{"compound": "V2AsSe2", "space_group": "C2/m", "method": "r2SCAN+rVV10", "largest atomic moment [μB]": 1.83, "magnetisation [T]": 0.00, "size of the spin polarisation at Fermi level [%]": 0.00, "lead of parallel spins over the best other order [meV per magnetic atom]": -16.4}
{"compound": "VNO", "space_group": "P2₁/c, no. 14", "system": "same cell size and shape as NbNO", "method": "DFT-HSE06", "computed band gap [eV]": 1.4}
{"compound": "ZrFe₄Ge₂", "space_group": "Pnnm, no. 58", "method": "DFT-r2SCAN", "remark": "metallic, and in good metals electrons carry most of the heat", "bulk over shear modulus": 2.23, "longitudinal sound speed [km/s]": 5.52, "transverse sound speed [km/s]": 2.92, "mean sound speed [km/s]": 3.27, "Debye temperature [K]": 402, "minimum lattice thermal conductivity [W/(m K)]": 1.1}
{"compound": "Cu2CrSe4", "space_group": "I-42m", "system": "sheet, 1 layer", "method": "DFT-HSE06", "computed band gap [eV]": 1.0}
{"compound": "SrRh₆SiBi₃", "space_group": "P6̄m2, no. 187", "method": "DFT-r2SCAN", "field gradient Vzz (Bi) [×10²¹ V/m²]": 24.7, "field gradient's asymmetry (Bi)": 0.69, "quadrupole coupling size (Bi) [MHz]": 252, "highest NQR line (Bi) [MHz]": 40.3}
{"compound": "AgAlS₂(101) grown on MgGeP₂(101), lattice match 2", "method": "r2SCAN+rVV10", "shortest distance across [Å]": 2.39}
{"compound": "LaAu₂Ge₂", "space_group": "Fmmm, no. 69", "method": "DFT-PBEsol", "volume [Å³ per atom]": 20}
{"compound": "Sr₈ON₄", "space_group": "F4̄3m, no. 216", "method": "r2SCAN + spin-orbit coupling", "valence spin splitting [meV]": 0.00, "conduction spin splitting [meV]": 0.00}
{"compound": "La₃Zn₂Al", "space_group": "P4/mmm, no. 123", "method": "DFT-HSE06", "volume [Å³ per atom]": 27}
{"compound": "Ta2VO6", "space_group": "P42/mnm", "method": "HSEsol", "volume [Å³ per atom]": 11, "observed": "volume = 11.05 Å³/atom (diffraction)"}
{"compound": "AuCrS₂(011̄2) surface", "space_group": "R3̄m, no. 166", "system": "S-terminated, with AuCr beneath", "method": "DFT-r2SCAN", "tensile surface stress averaged over directions [N/m]": 0.3}
{"compound": "AgCu2PS4", "space_group": "Pmn21", "system": "-1.6% biaxial strain in the (001) plane", "method": "DFT-HSE06", "computed smallest direct gap [eV]": 2.662}
{"compound": "perovskite CaMnO₃", "space_group": "Pnma, no. 62", "method": "r2SCAN+U, at 0 K, by one route", "spontaneous polarisation [μC/cm²]": 0}
{"compound": "GeIrS", "space_group": "P2₁/c, no. 14", "system": "300 K", "method": "DFT-r2SCAN", "lattice thermal conductivity (a) [W/(m K)]": 19, "lattice thermal conductivity (b) [W/(m K)]": 24, "lattice thermal conductivity (c) [W/(m K)]": 22}
{"compound": "Ca₂MgAg₃Zn₄", "space_group": "P4̄m2, no. 115", "method": "DFT-r2SCAN", "states at the Fermi level [per eV per atom]": 0.50}
{"compound": "BaCdSbF", "space_group": "P4/nmm, no. 129", "system": "300 K", "method": "r2SCAN+rVV10", "median free path (heat carriers) [nm]": 32, "median speed (heat carriers) [km/s]": 1.8, "median lifetime (heat carriers) [ps]": 16}